{"compound": "TlHg₂InF₈", "space_group": "P1̄", "method": "r2SCAN", "computed band gap [eV]": 2.01}
{"compound": "C15H12CuIN2O", "space_group": "P-1", "method": "r²SCAN+rVV10", "computed band gap [eV]": 0.54}
{"compound": "ordered Mg₀.₅Zn₀.₅O", "space_group": "P3m1", "system": "+1.5% [0001] uniaxial strain", "method": "M06-2X", "computed band gap [eV]": 6.79, "experiment": "Mg0.5Zn0.5O (alloy): band gap 4.5 eV (film, metastable solid solution)"}
{"compound": "Rb2BaCd2Se4", "space_group": "C2/m", "method": "HSE06", "computed band gap [eV]": 2.13}
{"compound": "RbLi(NO3)2", "space_group": "P-4m2", "method": "GW (G0W0@r²SCAN)", "computed band gap [eV]": 8.66}
{"compound": "VMo", "space_group": "Cmm2", "system": "on the lattice of NbMo", "method": "HSE06", "computed band gap [eV]": 0.00}
{"compound": "LiBiTi₂O₆", "space_group": "R3", "method": "HSE06", "computed band gap [eV]": 4.01}
{"compound": "Na4CeY3S8", "space_group": "R-3m", "method": "HSE06", "computed band gap [eV]": 2.79}
{"compound": "Mg₃V₂O₈", "space_group": "R3̄m", "method": "PBEsol", "computed band gap [eV]": 3.08, "experiment": "Mg3V2O8 (Cmce): optical gap 3.85 eV (fundamental absorption boundary, optical absorption)"}
{"compound": "C22H14Br2F4N6O2Zn", "space_group": "C2", "method": "HSE06", "computed band gap [eV]": 3.32}
{"compound": "CsSnClBr2", "space_group": "Amm2", "method": "PBEsol+D3(BJ)", "computed band gap [eV]": 0.19, "experiment": "CsSnClBr2 (alloy, Pm-3m): band gap 2.1 eV (diffuse reflectance)"}
{"compound": "Cs2Rb2AuIBr2", "space_group": "Cmmm", "method": "GW (G0W0@r²SCAN)", "computed band gap [eV]": 5.67}
{"compound": "Sr4N2ClF", "space_group": "R-3m", "method": "HSE06", "computed band gap [eV]": 2.73}
{"compound": "Pt₃Al", "space_group": "Pm3̄m", "system": "biaxially strained by +2% in the (111) plane, cell otherwise fixed", "method": "PBEsol", "computed band gap [eV]": 0.00}
{"compound": "Rb3KOs2O8", "space_group": "P-3m1", "method": "HSE06", "computed band gap [eV]": 2.50}
{"compound": "rutile ZnF₂", "method": "r2SCAN", "computed band gap [eV]": 4.28, "experiment": "band gap 7.0 eV"}